Computed values

r2SCAN0 predicts that magnesium telluride [R3m, #160] (ε_biax = +1% in the (0001) plane, all other strains zero) (remark: doubtful: the k-mesh, or the interpolation on it, may be too coarse) has a calculated smallest direct gap of 4.120 eV. In experiments on unstrained MgTe (F-43m), the band gap is 3.6 eV.
r2SCAN gives lanthanum aluminium oxide [R-3, #148] a calculated smallest direct gap of 4.656 eV. In experiments on LaAlO3 (R-3c), the band gap is 5.6 eV (single crystal, optical measurement).